DFT results

Calculations on Ni2GaSbO6 (space group R3) (temp. 300 K) with r2SCAN+U yield a third-order force as a percentage of the second-order force for classical thermal displacements of 14, a percentage share of four-phonon interactions in the scattering of heat-conducting phonons of 4 and a tunnelling contribution as a percentage of thermal conductivity of 2.
Calculations on YNi2Si2 (space group P4/nmm) with DFT-PBEsol yield an electronic density of states near the Fermi level (within about 0.4 eV) of 0.513 states/eV per atom.
With DFT-HSE06, we obtain for Rb2NaAmCl6 (space group C2/m) a computed minimum direct energy gap of 3.16 eV.
With DFT-r2SCAN, we obtain for TiRh4Ga3 (space group P4/mmm) an atomic volume of 13.8 Å³ per atom.
Calculations on Ca8Pt2Sb (space group C2/m) with DFT-r2SCAN yield an elastic modulus c46 of -2.8 GPa.
Calculations on GaAl2P2As (space group Imm2) with DFT-PBEsol yield a lowest optical phonon frequency at Γ (imaginary shown as negative) of 89.22 1/cm, a κl,avg (300 K) of 32.88 W/mK and an average κL at 300 K (isotopically pure) of 33.36 W/mK.
With DFT-r2SCAN, we obtain for the NiPt3Si4(210) surface (space group Pm) (nonmagnetic calculation) an E_surf of 1.46 J/m².
With DFT-r2SCAN, we obtain for ordered Ta2.5Nb2.5Si3 (space group Cm) a free-carrier plasma frequency of 2.62 eV, a root-mean-square Fermi velocity of 2.95 ×10⁵ m/s, an electrical resistivity times electron MFP of 23.7 ×10⁻¹⁶ Ω m², a plasma frequency along the direction where it is lowest of 2.55 eV, an ωp,max of 2.70 eV and a resistivity scaling figure of merit ρλ for the best axis of 21.0 ×10⁻¹⁶ Ω m².
Calculations on ordered Hf0.5Ti1.5CAs (space group P3m1) with DFT-r2SCAN yield a 5d-projected electron count per Hf site in the occupied bands of 3.0, a 3d-projected electron count per Ti site in the occupied bands of 2.8, an occupied Ti 3d band center relative to the Fermi level of -2.53 eV, a 2p-projected electron count per C site in the occupied bands of 3.4, an occupied C 2p band center relative to the Fermi level of -3.32 eV and a 4s-projected electron count per As site in the occupied bands of 1.6.
Calculations on the (001) surface of beta-SnF2 (space group P212121) (ending in F over Sn) with DFT-r2SCAN yield an out-of-plane displacement of outer fluorine atoms (positive away from the slab centre) of -0.87 Å.
With DFT-HSE06, we obtain for F on the O site in NbO(AsO4) (space group P4/n) (2c lattice site at (0.25, 0.25, 0.73) in reduced coordinates) (remark: further charges may be stable) a charge-state transition level (1+/0) referenced to the VBM of 3.83 eV and a charge-state transition level (1+/0) under the CBM of 1.00 eV.
Calculations on Cu7Ge3 (space group C2/m) with DFT-r2SCAN yield an abs. cross section per particle volume (small sphere in water, 400–700 nm) of 17 μm²/μm³ and an abs. cross section per particle volume (small sphere in water, 700–1350 nm) of 2.4 μm²/μm³.
When TlIn0.5Ga0.5Te2 (alloy, I4/mcm) is measured, the band gap is 0.88 eV (photocurrent spectrum). With DFT-HSE06, we obtain for ordered TlIn0.5Ga0.5Te2 (space group C2/c) a computed minimum direct energy gap of 1.08 eV.
Calculations on Li2Cu9NiGa4S16 (space group Pm) with DFT-r2SCAN (remark: the magnetic order is undecided) yield a net magnetization of 0.05 μ_B/atom.
Calculations on delafossite AuAlO2 (space group R-3m) (temperature: 300) with DFT-r2SCAN yield a max. principal κL (300 K, BTE, r2SCAN) of 40.39 W/mK, a lattice contribution to the thermal conductivity at 300 K (directional average, single isotope per element, r2SCAN + BTE) of 38.80 W/mK, a four-phonon (4ph) share of scattering among the phonons responsible for heat transport at 300 K from the Peierls–Boltzmann equation in r2SCAN of 11.7 %, a phonon mean free path at which the normalized cumulative κL reaches 0.5 (BTE with r2SCAN, T = 300 K) of 48.0 nm, a BTE-calculated LTC along the a axis at 300 K using r2SCAN of 40.39 W/mK and a r2SCAN lattice thermal conductivity κL in the b direction at 300 K from the phonon Boltzmann equation of 40.39 W/mK.
With r2SCAN+rVV10, we obtain for UCI (space group C2/m) a principal EFG component Vzz at the C site of -2.20 ×10²¹ V/m², an electric field gradient asymmetry η at the carbon nucleus of 0.11, a principal EFG component Vzz at the I site of 6.92 ×10²¹ V/m², an electric field gradient asymmetry η at the iodine nucleus of 0.66, a magnitude of the I quadrupole coupling constant of 115 MHz and a frequency of the uppermost I NQR line of 32.2 MHz.